{"formula": "Ba4GeSb", "sg": "C2/c", "xc": "r2SCAN", "Bader volume averaged over Ba sites [Å3]": 39.9, "Bader volume averaged over Ge sites [Å3]": 44.9, "Bader volume averaged over Sb sites [Å3]": 62.7}
{"formula": "orthorhombic Ba2SiO4", "case": "gap: HSE06, wavelength: 589, thickness: 500", "lab value": "refractive index 1.81 (at 589 nm, least principal value)", "xc": "an independent-particle absorption spectrum (r2SCAN, shifted to HSE06's gap)", "calculated blueshift of the optical absorption onset from the electronic band gap [eV]": 0.28, "RI at 589 nm": 1.82, "birefringence Δn at 589 nm": 0.024}
{"formula": "La2CP", "sg": "P1", "xc": "r2SCAN", "number of electrons in occupied 3p states per P atom": 3.8, "band center ε_3p − E_F of occupied P states [eV]": -2.66}
{"formula": "CuCaSb", "sg": "P63/mmc", "case": "(0001) slab, top layer half a layer of Ca, then CuSb", "xc": "r2SCAN", "Δz of surface Ca (positive away from the slab center) [Å]": -0.46}
{"formula": "Sn3AsO4F3", "sg": "R3", "xc": "PBEsol", "wavenumber of the lowest-lying optical phonon at the Brillouin zone centre (negative if imaginary) [cm-1]": 59.96, "mean electronic dielectric constant ε_∞": 3.824, "mean long-wavelength refractive index": 1.956, "birefringence Δn (n_e − n_o)": 0.050}
{"formula": "kyawthuite (BiSbO4)", "sg": "C2/c", "xc": "PBE", "ε_inf": 5.54}
{"formula": "Pd2CoRb2S4", "sg": "Fmmm", "xc": "r2SCAN+rVV10", "AFM ordering temperature (T_N) [K]": 9.2, "MFA critical temperature T_c [K]": 14, "paramagnetic Curie temperature θ_p [K]": -12, "magnon energy bandwidth [meV]": 7.4, "spin-wave velocity v_sw (maximum) [km s⁻¹]": 5.1, "lowest spin-wave speed c_min [km s⁻¹]": 2.2}
{"formula": "Cu2BaF8", "sg": "C2", "case": "at 300 K", "xc": "r2SCAN", "50% thermal conductivity accumulation frequency [cm-1]": 35, "90% thermal conductivity accumulation frequency [cm-1]": 128}
{"formula": "Sn4PtCa", "sg": "P21/m", "xc": "r2SCAN", "interband ε_2 at 3 eV": 13, "interband ε_2 at 5 eV": 6.2}
{"formula": "GaYF6", "sg": "Fm-3m", "xc": "r2SCAN shifted to the HSE06 gap", "zero-frequency electronic refractive index": 1.38, "ε_inf": 1.91, "RI at 589 nm": 1.39, "Abbe number V_d": 97, "direct absorption onset at α = 1 μm⁻¹ [eV]": 9.66, "calculated onset energy in excess of the band gap E_g [eV]": 0.63}
{"formula": "Hg2GeO4", "sg": "Fddd", "case": "conduction electrons", "xc": "HSE06+SOC", "thermopower at 300 K for a doping level of 1e+18 cm⁻³ [uV/K]": -379, "thermopower at 300 K for a doping level of 1e+19 cm⁻³ [uV/K]": -190, "thermopower at 300 K for a doping level of 1e+20 cm⁻³ [uV/K]": -57}
{"formula": "ZnCa2SbP", "sg": "P21/m", "xc": "r2SCAN+rVV10", "V/N [Å^3/atom]": 26}
{"formula": "body-centered tetragonal Li3BN2", "lab value": "Li3BN2 (P42/mnm): formation enthalpy -534.5 kJ/mol, or -0.9233 eV/atom (high-temperature oxide melt drop solution calorimetry)", "xc": "the RPA on formation and cohesion (on r2SCAN's orbitals)", "RPA cohesive energy [eV per atom]": 4.16, "energy of formation from the elements within the RPA [eV per atom]": -0.92}
{"formula": "Sc2Y2CSb2", "sg": "I4/mmm", "xc": "r2SCAN", "V/N [Å^3/atom]": 23}
{"formula": "IrLi6O6", "sg": "R-3", "xc": "r2SCAN shifted to the HSE06 gap", "ordinary refractive index at 589 nm": 2.58, "real part of the refractive index for E ∥ c at 589 nm": 2.50}
{"formula": "CuYBaSe3", "sg": "Cmcm", "xc": "r2SCAN+rVV10", "effective electron mass in the a direction [mₑ]": 0.34, "b-axis electron effective mass [mₑ]": 0.83, "effective electron mass in the c direction [mₑ]": 0.92}